Simulation summary

We ran r²SCAN+rVV10 on Cs2NaSnSb2 in Ibam and found that its DOS at E_F with SOC is 0.23 per eV per atom. When MnZnCa2O5 in Cmc21 is calculated with r²SCAN+U, the calculated nonpolar reference bandgap is 1.14 eV. We ran r2SCAN meta-GGA on ordered Ba3.5Ca0.5IrO6 in R32 and found that its net spin moment is 0.09 μ_B/atom. When the 2D heterostructure InSe/SnS2 is calculated with r²SCAN+rVV10 with HSE06 band edges (remark: this method failed a lab check: barrier for holes), the VBO (bottom layer relative to the top layer) is -0.906 eV. We ran HSE06 hybrid DFT on Ca2Pd4Ge3Si in P-4m2 and found that its near-Fermi-level density of states (DOS, window half-width ≈ 0.4 eV) is 0.358 states/eV per atom. We ran HSE06 hybrid DFT on C substituting for O next to the H interstitial (C(O)–H(i)) in ordered Hf0.5Zr0.5O2 in Pc (alloy in an ordered configuration) (remark: the host may rearrange around C_O–H_i(+7); C_O–H_i(+7) may not be converged) and found that its magnetic moment (q = +7) is 0 Bohr magnetons. We ran r²SCAN+rVV10 on YPd3(100) (Pm-3m)/InS(100) (Pnnm) (remark: this method failed a lab check: work of separation) and found that its ideal work of separation is 1.80 J m⁻². When B substituting for Si next to a missing O atom (B(Si)–v(O)) in zircon-type HfSiO4 is calculated with PBE0 (remark: B_Si–v_O(-4) has rearranged away from the named sites; some electrons of B_Si–v_O(-4) may be the host's own; B_Si–v_O(-4) may not be converged), the (1-/4-) transition level above the valence band is 7.11 eV. We ran r2SCAN meta-GGA on the (001) surface of Ta2WCo3Ga2As in C222 (no spin) (remark: may be polar) and found that its surface energy per unit area is 2.91 J m⁻². When VSi2C3 in P3m1 is calculated with PET-OMat-S (machine-learned potential), the bulk modulus B is 197 GPa. We ran r²SCAN+rVV10 on ThBaK2Te4 in P2/m and found that its electric field gradient V_zz at Ba is 4.31 ×10²¹ V/m², its EFG asymmetry (Ba) is 0.85, its magnitude of C_Q(Ba) is 24.6 MHz, its highest pure quadrupole resonance frequency of barium is 13.7 MHz, its electric field gradient V_zz at Th is -15.8 ×10²¹ V/m² and its EFG asymmetry (Th) is 0.61. When C2H8AuBrN4S2 in C2/c is calculated with r²SCAN+rVV10, the c-axis hole effective mass is 0.28 mₑ, the hole effective mass along [010] is 14 mₑ and the hole effective mass perpendicular to the bc plane is 48 mₑ. We ran vdW-DF3-opt2 on tetragonal LaOCl in P4/nmm and found that its formation energy from the elements is -3.42 eV atom⁻¹. Experiment gives LaOCl (P4/nmm) a formation enthalpy of -1014 kJ/mol, or -3.502 eV/atom (powder, average of published experimental values). When Bi4Ni4ZrHf2 in I-42m is calculated with r2SCAN meta-GGA, the maximum phonon frequency is 240 cm-1, the maximum ω_LO(Γ) is 240 cm-1, the DOS-weighted average phonon frequency ω_av is 146 cm-1, the first-moment Debye temperature is 280 K, the max. phononic bandgap width is 0 cm-1 and the vibrational zero-point energy is 27.2 meV/atom. We ran r²SCAN+rVV10 on SrGeSe3 in P21/c and found that its magnitude of C_Q(Ge) is 27.6 MHz and its highest pure quadrupole resonance frequency of germanium is 4.57 MHz. When ordered Ta0.75Nb0.25W in P4/mmm is calculated with DFT-LDA, the formation energy from the elements is -0.10 eV atom⁻¹.